Calculated properties

ordered GeSe$_{0.75}$Te$_{0.25}$ (Pm) / r²SCAN+rVV10 / a-axis lattice constant 4.586 Å / unit cell dimension b 3.889 Å / lattice parameter c 11.15 Å
wurtzite MgSe, substitutional germanium impurity at the selenium site, 1 in 24 / r2SCAN meta-GGA / a-axis lattice constant 4.240 Å / lattice parameter c 6.801 Å / mean dopant–neighbour distance over the 4 closest atoms 2.689 Å / ΔV$_{atom}$/V$_{atom}$ 0.669 %
Al$_2$InC (P6$_3$/mmc), at 2 GPa / r2SCAN meta-GGA / a-axis lattice constant 3.109 Å / lattice parameter c 13.84 Å / ρ 5.184 g/cc / average nearest-neighbour interatomic distance 2.306 Å / distance from aluminum to the closest atom in its first coordination shell 2.067 Å / distance from Al to its farthest first-shell neighbor 2.067 Å
SnV$_7$ (I4/mmm), substitutional chromium impurity at the vanadium site (8-fold site), 1 in 28 / r2SCAN meta-GGA / a-axis lattice constant 4.293 Å / lattice parameter c 12.28 Å / mean dopant–neighbour distance over the 8 closest atoms 2.512 Å / ΔV$_{atom}$/V$_{atom}$ -0.509 %
CoPd2Ni (R3m) / DFT (PBEsol) / a-axis lattice constant 2.644 Å / lattice parameter c 50.49 Å / ρ 10.77 g/cc / average nearest-neighbour interatomic distance 2.543 Å / smallest interatomic separation 2.410 Å
ordered In$_{1.5}$Al$_{1.5}$BN$_4$ (Cmm2) / r2SCAN meta-GGA / a-axis lattice constant 6.231 Å / unit cell dimension b 6.267 Å / lattice parameter c 8.830 Å
3R-CuYO$_2$ / r2SCAN meta-GGA / a-axis lattice constant 3.530 Å / lattice parameter c 17.07 Å / ρ 4.991 g/cc / average nearest-neighbour interatomic distance 1.933 Å / average distance between Y and its 6 nearest neighbours 2.282 Å [measured: a = 3.53, c = 17.13 Å (3-layer polytype, powder)]
Ti3GaN2 (P63/mmc) / r2SCAN meta-GGA / a-axis lattice constant 2.998 Å / lattice parameter c 18.11 Å
C$_6$H$_7$N$_3$O$_3$ (P2$_1$/c), -0.8% biaxial strain in the (001) plane / r²SCAN+D3(BJ) / a-axis lattice constant 8.961 Å / unit cell dimension b 11.13 Å / lattice parameter c 6.717 Å / ρ 1.683 g/cc / average nearest-neighbour interatomic distance 1.131 Å / distance from nitrogen to the closest atom in its first coordination shell 1.028 Å
Ga$_2$ZnO$_4$ spinel / r²SCAN0 / a-axis lattice constant 8.270 Å [measured: a = 8.334 Å (spinel, single crystal)]
orthorhombic CuGeO$_3$ / DFT (PBEsol) / a-axis lattice constant 8.523 Å / unit cell dimension b 2.957 Å / lattice parameter c 4.875 Å [measured: a = 4.81, b = 8.47, c = 2.941 Å (orthorhombic uniform (undistorted) phase, 300 K, Pbmm setting, diffraction, on the paper's own axes)]
Mg$_3$RbCs$_2$H$_9$ (R$\bar{3}$m) / r2SCAN meta-GGA / a-axis lattice constant 6.148 Å / lattice parameter c 22.18 Å / ρ 2.974 g/cc / average nearest-neighbour interatomic distance 2.217 Å
Ga$_4$InYN$_6$ (Cm), substitutional carbon impurity at the nitrogen site (site 3 of 4), 5.56% C / DFT (PBEsol) / a-axis lattice constant 5.816 Å / unit cell dimension b 10.13 Å / lattice parameter c 5.263 Å / mean dopant–neighbour distance over the 4 closest atoms 2.165 Å / ΔV$_{atom}$/V$_{atom}$ 0.488 %
MoTa$_2$Ge$_2$Si$_4$ (C2), at 6 GPa / r2SCAN meta-GGA / a-axis lattice constant 4.719 Å / unit cell dimension b 8.263 Å / lattice parameter c 6.549 Å / ρ 9.305 g/cc / average nearest-neighbour interatomic distance 2.543 Å / distance from molybdenum to the closest atom in its first coordination shell 2.544 Å
InGa7Te3Se5 (P3m1), -1.5% biaxial strain in the (0001) plane / HSE06+D3 / a-axis lattice constant 3.849 Å / lattice parameter c 33.85 Å / ρ 5.279 g/cc / average nearest-neighbour interatomic distance 2.510 Å / distance from selenium to the closest atom in its first coordination shell 2.484 Å / distance from Se to its farthest first-shell neighbor 2.489 Å
TlRbS (P3m1) / r2SCAN meta-GGA / a-axis lattice constant 4.338 Å / lattice parameter c 6.360 Å / ρ 5.157 g/cc / average nearest-neighbour interatomic distance 2.987 Å